DFT results

- rhombohedral Sr3Ge2C6H3 (R3m): DFT (PBEsol) formation enthalpy -0.32 eV per atom
- Li3BaCd2P3 (R3m): HSE06 hybrid DFT theoretical band gap Eg 1.49 eV
- In2AlAsSb2 (P3m1), +3% biaxial strain in the (0001) plane, other dimensions held: r2SCAN meta-GGA softest optical mode frequency at q = 0 (negative if unstable) 39.23 cm-1
- monoclinic C2N2S2 (C2): HSE06 hybrid DFT theoretical band gap Eg 2.94 eV
- hexagonal Y2Zn6Ge3 (P-62m): r2SCAN+rVV10 net spin moment 0.00 μB per atom
- tetragonal SrNiGeH (P4/nmm): phonons alone in PBEsol, at 300 K 300 K mean free path of conduction electrons 4.1 nm
- monoclinic LiY2AgO4 (C2): r2SCAN meta-GGA D_calc 5.38 g cm⁻³, energy relative to the most stable decomposition products 93 meV/atom, atomization energy per atom 5.75 eV per atom
- tetragonal AgTmTe2: r2SCAN+rVV10 volume 28.4 Å^3/atom
- orthorhombic CaCo2N2 (Immm): r2SCAN meta-GGA largest site-resolved magnetic moment 0.83 μ_B, absolute spin polarisation at the Fermi level 22 %
- CaAg2Al3 (P6/mmm): r2SCAN meta-GGA highest Γ-point phonon frequency without LO–TO splitting 394 cm-1, lowest optical phonon frequency 103 cm-1, frequency ω for in-phase motion of calcium and its periodic copies 161 cm-1
- monoclinic Sn3O4 (P21/c): r2SCAN meta-GGA formation enthalpy -1.59 eV per atom
- orthorhombic MnCo3P2 (Pmn21): DFT (PBE) D_calc 7.40 g cm⁻³, energy relative to the most stable decomposition products 32 meV/atom, atomization energy per atom 4.89 eV per atom, DOS at the Fermi level 0.70 per eV per atom
- AuSb8 (P-1), wavelength: 633, thickness: 10: r2SCAN, for the best-conducting or the mean polarisation first plasmon energy Ep (best-conducting or mean polarisation) 15.61 eV
- K2AgYBr6 (P21/c): r2SCAN+rVV10 volume 31.1 Å^3/atom
- hexagonal YSi2, same cell size and shape as YGa2: DFT (PBEsol) ρλ perpendicular to the c-axis 6.873 10⁻¹⁶ Ω m², product of resistivity and electron mean free path along the c direction 13.04 10⁻¹⁶ Ω m²
- irarsite (IrAsS) (P213): r2SCAN with spin-orbit coupling CB-edge spin splitting Δc from r2SCAN 0.000 meV, r²SCAN spin-splitting energy ΔE at the VBM 135 meV, r²SCAN conduction-band-edge Rashba constant 0.02 eV Å, valence-band-edge valley splitting calculated with r²SCAN 0.000 meV
- pyrochlore Sc2Si2O7 (Fd-3m): G0W0 from r2SCAN G0W0-corrected r2SCAN minimum direct band gap 6.83 eV, Eg,dir − Eg (G0W0 on r2SCAN) 0.08 eV
- cotunnite-type CaH2(1 0 0) surface (Pnma), t_film = 11.8 Å: HSE06@PBE conduction band minimum below the vacuum level 1.66 eV
- tetragonal RhS2 (P42/mnm): PET-OMAD-S (machine-learned potential) volume 17.1 Å^3/atom; vs measured: RhS2 (Pa-3): volume = 14.52 Å³/atom (diffraction)
- MgPbSe2 (R-3m): DFT (PBE) formation enthalpy -0.93 eV per atom
- BaCu2In2Se5 (P2221): HSEsol volume 25.1 Å^3/atom
- GaN, (110) film, about 8 Å thick, with Al for the outermost Ga: HSE06@PBE theoretical minimum vertical band gap 3.276 eV
- cubic CdS (F-43m): DFT-LDA theoretical band gap Eg 0.86 eV; vs measured: band gap = 2.4 eV (zincblende, 300 K, direct)
- baddeleyite TiO2: r2SCAN meta-GGA D_calc 4.57 g cm⁻³, energy relative to the most stable decomposition products 41 meV/atom, atomization energy per atom 6.74 eV per atom; vs measured: density = 4.72 g/cm³ (akaogiite); TiO2 (phase not stated): cohesive energy = 456 kcal/mol